DFT (r2SCAN) run on Ag2GeS3 (#36) finished: electronic dielectric constant = 7.19, frequency of the softest optical mode at the Brillouin-zone center = 26 cm^-1, highest Γ-point phonon frequency including LO–TO splitting = 438 cm^-1, polar coupling factor 1/ε(∞) − 1/ε(0) = 0.0422
DFT (PBEsol) run on Na3AgIn2 (Fd-3m), Zn substituting for Ag, 1 in 4 finished: density of states N(E) averaged over approximately EF ± 0.4 eV = 0.347 states/eV per atom
PW91 run on Ti2InC MAX phase finished: density of states N(E) averaged over approximately EF ± 0.2 eV = 0.303 states/eV per atom
DFT (PBEsol) run on beta-strontium cyanamide finished: GH = 15.01 GPa, polycrystalline Young's modulus (Hill) = 41.69 GPa, C11 = 86.06 GPa, C12 = 36.25 GPa, C13 = 48.87 GPa
DFT (PBEsol) run on hexagonal sodium phosphide (#194), (0001) in-plane biaxial strain of -1% finished: frequency of the lowest Γ-point optical mode (negative values denote imaginary frequencies) = 85.26 cm^-1
DFT (r2SCAN) run on Si4As2S11 (#8) finished: formation energy per atom = -0.54 eV/atom
DFT (r2SCAN) run on beta-tantalum oxynitride (#14) finished: volumetric mass density = 10.95 g cm⁻³, energy above the lowest-energy combination of other phases = -53 meV/atom, cohesive energy of the solid = 7.37 eV/atom
the learned potential PET-MAD, at its own relaxed structure and not DFT's run on TiPtB (#63) finished: MLIP-relaxed volume = 12.09 A^3/atom, E_f (MLIP energies, MLIP-relaxed geometries) = -0.953 eV/atom, MLIP energy above competing phases (MLIP-relaxed structures) = 100 meV/atom
r²SCAN+D4 run on (C4H7N)2(Br2) (#2) finished: formation energy per atom = -0.08 eV/atom
Stillinger-Weber (force field) run on zinc-blende CdS (F-43m), +2% biaxial strain in the (111) plane, other dimensions held finished: energy relative to the unstrained structure = 9.196 meV/atom, direction-averaged in-plane stress σip (positive for tension) = 2.862 GPa
hybrid DFT (HSE06) run on Na2PdH6 (#225) finished: theoretical smallest direct band-gap energy Eg,dir = 4.69 eV
DFT (r2SCAN) run on ordered Ge0.25Si0.75 (#156), (0001) in-plane biaxial strain of +0.8% finished: theoretical Eg = 0.59 eV
DFT (LDA) run on WMoTe4 (Cm), sheet, 2 layers (remark: doubtful) finished: surface ionization potential (IP) = 4.88 eV
r²SCAN+U run on Cs2NiPdCl6 (#187) finished: theoretical smallest direct band-gap energy Eg,dir = 1.68 eV
DFT (r2SCAN) run on SrGa2N2 (#166) finished: volumetric mass density = 5.89 g cm⁻³, energy above the lowest-energy combination of other phases = 130 meV/atom, cohesive energy of the solid = 3.99 eV/atom
DFT (PBE) run on BeZnS2 (#115) finished: formation energy per atom = -0.91 eV/atom
optB86b-vdW run on In2Se2S (#160) finished: volumetric mass density = 5.29 g cm⁻³
DFT (r2SCAN) run on MgGa2 (#194) finished: solar absorptance of a flat surface = 35 %, quasi-static Q_LSPR (−ε1/ε2) at 633 nm = 0.00, 633 nm reflectivity = 72 %, T_vis (daylight, 10 nm thick film) = 5 %, absolute reflectance anisotropy between polarizations at 633 nm = 4 points, ωp,mid/ωp,max (principal values) = 1
DFT (PBE) run on TiTa2 (#164) finished: total magnetic moment per atom = 0.00 μB/atom
DFT (r2SCAN) run on SrZnNF (P2/c) finished: mean atomic volume = 18.1 A^3/atom
r²SCAN+rVV10 run on CsYZn3Se5 (#160) finished: total magnetic moment per atom = 0.00 μB/atom
PBEsol+DMFT on the frontier bands at 600 K, paramagnetic run on α-Sr2CrO4 (#139), kelvin: 600 finished: Eg from paramagnetic frontier-band DMFT = 1.3 eV, persistent local magnetic moment along one axis in the paramagnetic state (frontier-band DMFT) = 2 μ_B, single-axis instantaneous local moment (frontier-band DMFT) = 1.99 μ_B; vs measured: Sr2CrO4 (I4/mmm): band gap = 0.3 eV (film, in-plane optical conductivity)
hybrid DFT (HSE06) run on AgBa2TaO6 (#225) finished: theoretical smallest direct band-gap energy Eg,dir = 1.77 eV
DFT (PBE) run on wurtzite ZnS (P63mc), (11-20) surface, 5.8 Å film finished: theoretical Eg = 2.73 eV; vs measured: bulk ZnS (2H, P63mc): band gap = 3.91 eV (2 K, gap at Gamma)
r²SCAN+rVV10 run on stannous bromide (SnBr2) (#62) finished: mean atomic volume = 31.2 A^3/atom
r²SCAN+rVV10 run on Li2ZnGe (#194) finished: mean atomic volume = 16.0 A^3/atom; vs measured: Li2ZnGe (F-43m): volume = 14.28 Å³/atom (diffraction)
DFT (r2SCAN) run on MgAl (#123) finished: volumetric mass density = 2.27 g cm⁻³, energy above the lowest-energy combination of other phases = 22 meV/atom, cohesive energy of the solid = 2.65 eV/atom, electronic DOS g(EF) = 0.38 per eV per atom
PBEsol+DMFT at 600 K with a fixed double counting run on LiCaNi4 (#216), double counting: fixed, kelvin: 600 finished: proportion of states on the magnetic ions at the poorer edge of the DMFT band gap, defined as 0 if the gap is absent or set by a broad band = 0.0 %
DFT (r2SCAN) run on LaAuSb2 (P4/nmm) finished: total magnetic moment per atom = 0.00 μB/atom
DFT (PBEsol) run on Hf2Ge (#140) finished: electron-phonon resistivity at 300 K = 21.9 μΩ cm; vs measured: resistivity = 40 μΩ cm (polycrystal, 293 K, four-probe)
DFT (PBE) run on TlBiF4 (P3121) finished: volumetric mass density = 7.02 g cm⁻³, energy above the lowest-energy combination of other phases = 6 meV/atom, cohesive energy of the solid = 3.74 eV/atom
DFT (PBEsol) run on RuCu2Al (#216), constrained to the NiCu2Al lattice finished: electron-phonon resistivity at 300 K = 6.9 μΩ cm